Compound	Symmetry	Case	Method	Remark	Result	measured
Ag1 Al3 Cu3	R3m, No. 160	-	r²SCAN	-	ρ 6.444 g cm⁻³; mean nearest-neighbour (NN) spacing 2.589 Å; a 2.774 Å; unit cell dimension c 44.02 Å; ⟨dNN⟩ (Ag site, 12-fold coordination) 2.799 Å	-
Ag2 Nb1 O6 Ta1	R3, No. 146	-	r²SCAN	-	bulk elastic modulus 162 GPa	-
Cu1 F4 Tl1	I4/mcm, No. 140	-	HSE	-	calculated band-gap energy 0.0 eV	-
K3 O7 Si2 Y1	P63/mcm, No. 193	-	r²SCAN	-	bulk elastic modulus 95 GPa	-
Fr1 O8 P3	P-3, No. 147	-	r²SCAN	-	B/G 1.26; speed of longitudinal sound waves 4.98 km/s; transverse elastic wave velocity vt 3.09 km/s; vm 3.41 km/s; Debye temp. 419 K; glass limit of κ_lat 1.1 W/m-K	-
Cd4 Se1 Te4 Zn1	I-4m2, No. 119	biaxially strained by -2.25% in the (001) plane, cell otherwise fixed	GGA-PBEsol	-	calculated band-gap energy 0.7 eV	-
Fe2 Si2 Tm1	I4/mmm, No. 139	-	r²SCAN	-	color coordinate L* 74; CIE 1976 a* coordinate -1; color parameter b* 7; C* (CIELAB color) 7	-
Ge1 K2 S2 Te1	C2/m, No. 12	-	r²SCAN+rVV10 shifted to the HSE06 gap	-	calculated optical absorption onset relative to Eg 0.62 eV; photon energy at which the direct absorption coefficient reaches 10 μm⁻¹ 3.45 eV; α_dir(589 nm) 0.00 per μm; ideal solar conversion efficiency of a 0.5 micron thick PV cell without phonon-assisted absorption 6.4 %	-
B2H6 (diboron hexahydride)	P21/c, No. 14	-	r²SCAN+rVV10	-	electron effective mass m* 2.00 mₑ	-
Rb2AgCaCl5	Cmc21	-	r²SCAN+rVV10	-	electron DOS mass mde 0.49 mₑ; 300 K effective density of conduction-band states NC 8.5e+18 cm^-3; energy of the next conduction band above the lowest one 0.65 eV; hole mass 3.6 mₑ; density of states effective mass of holes 4.4 mₑ; effective density of states for holes at T = 300 K 2.4e+20 cm^-3	-
Li4 S5 Zn3	R3m, No. 160	-	HSE	-	calculated direct band gap 3.38 eV	-
NbTi5C6	P-3m1	-	GGA-PBEsol	-	softest optical mode frequency at q = 0 (negative if unstable) 111.3 cm-1; phonon-limited basal-plane resistivity at 300 K 25.22 μΩ-cm; ρph(300 K) along c 21.81 μΩ-cm; EPC constant λ 0.438; 300 K electron mean free path 7.396 nm	-
KLi2Au2As2	R-3m	-	r²SCAN	-	bare plasma frequency ωpl 3.96 eV; root-mean-square Fermi velocity 9.32 ×10⁵ m/s; resistivity–mean free path product (ρλ) 29.4 ×10⁻¹⁶ Ω m²; smallest principal plasma frequency 0.15 eV; ωp,max 4.85 eV; ρλ product along the best axis 19.6 ×10⁻¹⁶ Ω m²	-
Ga6 Sr1	Pm-3m, No. 221	-	vdW-DF2	-	V/N 34 Å3/atom	-
Al2 Ca1 Ge2 O8	P-3, No. 147	-	r²SCAN	-	unsigned quadrupole coupling constant (QCC) of Al 2.33 MHz; position of the highest-frequency peak in the aluminum NQR spectrum 0.699 MHz; Vzz(Ge) -3.49 ×10²¹ V/m²; asymmetry parameter of the electric field gradient at Ge 0.00; unsigned quadrupole coupling constant (QCC) of Ge 16.6 MHz; position of the highest-frequency peak in the germanium NQR spectrum 2.76 MHz	-
Cr1 Mg1 O6 Si2	Pbca, No. 61	-	r²SCAN+U	-	formation energy per atom -2.9 eV/atom	-
Bi2 Er1 Se6 Tl3	C2/m, No. 12	-	r²SCAN+rVV10	-	per-atom electron population of the occupied Tl(6s) states 1.9; VBM-referenced center of mass of the occupied Tl 6s partial DOS -4.73 eV; per-atom electron population of the occupied Tl(6p) states 1.0; per-atom electron population of the occupied Er(5d) states 1.8; per-atom electron population of the occupied Bi(6s) states 2.0; VBM-referenced center of mass of the occupied Bi 6s partial DOS -10.44 eV	-
RbMnBr3 (rubidium manganese tribromide)	P63cm, No. 185	-	r²SCAN+U+rVV10 and HSE06	-	static dielectric constant κ 8	-
Fd-3m LiGa(100) on a Pnma Sr3GeO(010) substrate	-	-	r²SCAN+rVV10	this method failed a lab check: work of separation	W_sep 1.26 J m⁻²	-
chalcopyrite CdSiAs2	I-42d	Mo substituting for Cd, 10% Mo	LAK	-	calculated maximum gap around the Fermi energy 0.881 eV; calculated occupied-unoccupied gap 0.881 eV	undoped CdSiAs2 (I-42d): band gap 1.55 eV
Ba4TeSe3	Pmmm	holes	HSE06 + spin-orbit coupling	-	Seebeck coefficient at 900 K and a carrier concentration of 1e+18 cm⁻³ 686 μV K⁻¹; Seebeck coefficient at 900 K and a carrier concentration of 1e+19 cm⁻³ 489 μV K⁻¹; Seebeck coefficient at 900 K and a carrier concentration of 1e+20 cm⁻³ 296 μV K⁻¹; Seebeck coefficient at 900 K and a carrier concentration of 1e+21 cm⁻³ 127 μV K⁻¹	-
ordered GaTe0.5S0.5	P-3m1, No. 164	under uniaxial strain of +1.6% in the [1-100] direction	rev-vdW-DF2	-	total energy per atom referenced to zero strain 1.220 meV atom⁻¹; uniaxial tensile stress (negative in compression) 1.101 GPa	-
Ga1 Pt12 Sn3	P4/mmm, No. 123	Pd(Pt) center (site 2 of 5), substituted fraction x = 1/24	PET-OMAD-S (machine-learned potential)	-	ΔE_sub -0.3 eV	-
Ag1 O8 Sc1 Te2	Cmmm, No. 65	at T = 600 K	r²SCAN	-	median speed of the phonons responsible for heat conduction along the easiest heat-flow direction 2.7 km/s; median phonon scattering time for heat-carrying modes in the direction of best heat conduction 1.4 ps	-
Pd1 Sr2	Pnma, No. 62	-	G0W0@r²SCAN	-	G0W0 quasiparticle lifetime of electrons 2 eV above the Fermi level 3.5 fs; electron IMFP at 2 eV (G0W0) 0.8 nm	-
zinc-blende Si0.5Ge0.5	-	-	GGA-PBEsol	-	V/N 21 Å3/atom	-
Ce4 Ge1 Po3	I4/mmm, No. 139	-	r²SCAN+rVV10	-	total magnetic moment per atom 0.6 μB per atom	-
(0001)-oriented CdI2-type zirconium(IV) telluride surface	-	Te termination above Zr	r²SCAN+rVV10	-	surface energy per unit area 0.2 J m⁻²	-
ZnAl2S4 (zinc aluminum sulfide)	Fd-3m, No. 227	mobile electrons	HSE06 + spin-orbit coupling	-	Seebeck coefficient at 900 K and a carrier concentration of 1e+18 cm⁻³ -624 μV K⁻¹; Seebeck coefficient at 900 K and a carrier concentration of 1e+19 cm⁻³ -427 μV K⁻¹; Seebeck coefficient at 900 K and a carrier concentration of 1e+20 cm⁻³ -236 μV K⁻¹; Seebeck coefficient at 900 K and a carrier concentration of 1e+21 cm⁻³ -91 μV K⁻¹	-
MgHfNbAg	P4mm	-	r²SCAN	-	reflectivity at 589 nm 63.23 %; index of refraction at 589 nm 2.462; optical extinction coefficient at a wavelength of 589 nm 3.847; index of refraction at 193 nm 1.196; optical extinction coefficient at a wavelength of 193 nm 1.911	-
As1 Ba1 F1 Fe1	P4/nmm, No. 129	-	r²SCAN	-	mn* parallel to the (001) plane 0.64 mₑ; electron effective mass along c 5.7 mₑ	-
Y3Ir2Si2	Cmcm	-	r²SCAN	-	absorption cross section per unit volume of a small sphere in water from 400 to 700 nm 16 μm²/μm³; absorption cross section per unit volume of a small sphere in water from 700 to 1350 nm 5.7 μm²/μm³	-